DFT results

Task: estimate the r2SCAN+U result for KMgUCl6 (#163).
Answer: μ_U 2.72 μ_B

Q: What does HSE give for PdCoO2 delafossite (uniaxially strained by +2% along [0001])?
A: The computed bandgap energy is 0.00 eV.
In experiments on unstrained PdCoO2 (R-3m), the band gap is 0 eV (a metal, no gap).

Q: What does HSE give for Cs2LiBiO3 (#198)?
A: The cell volume per atom is 25.6 Å3/atom.

Task: estimate the HSE06+SOC result for the InAlAs (In fraction 0.5625)/InGaAs (In fraction 0.5) heterojunction on InP(110).
Answer: conduction band lineup (In0.5Ga0.5As measured from In0.5625Al0.4375As) -0.436 eV, valence band lineup (In0.5625Al0.4375As measured from In0.5Ga0.5As) -0.220 eV, computed energy gap of In0.5625Al0.4375As 1.30 eV and computed energy gap of In0.5Ga0.5As 0.644 eV

Task: estimate the r²SCAN result for W2Cr3Ge (R-3m).
Answer: 5d orbital population per W atom (occupied states) 5.0, occupied W 5d band center relative to the Fermi level -2.90 eV, 3d orbital population per Cr atom (occupied states) 5.2, occupied Cr 3d band center relative to the Fermi level -2.55 eV, 4s orbital population per Ge atom (occupied states) 1.2 and occupied Ge 4s band center relative to the Fermi level -10.62 eV

Task: estimate the r2SCAN+rVV10 result for Sb2Se (#164).
Answer: interband ε_2 at 3 eV 25 and interband ε_2 at 5 eV 5.5

Task: estimate the r2SCAN+U+rVV10 result for Cs2CrCl2F4 (I4/mmm).
Answer: net magnetization 0.22 μ_B/atom

Task: estimate the r²SCAN result for TiTaSbO6 (#163).
Answer: nearest-neighbour bond length d(Ti–O) 1.96 Å, nearest-neighbour bond length d(Ta–O) 1.99 Å and nearest-neighbour bond length d(Sb–O) 2.31 Å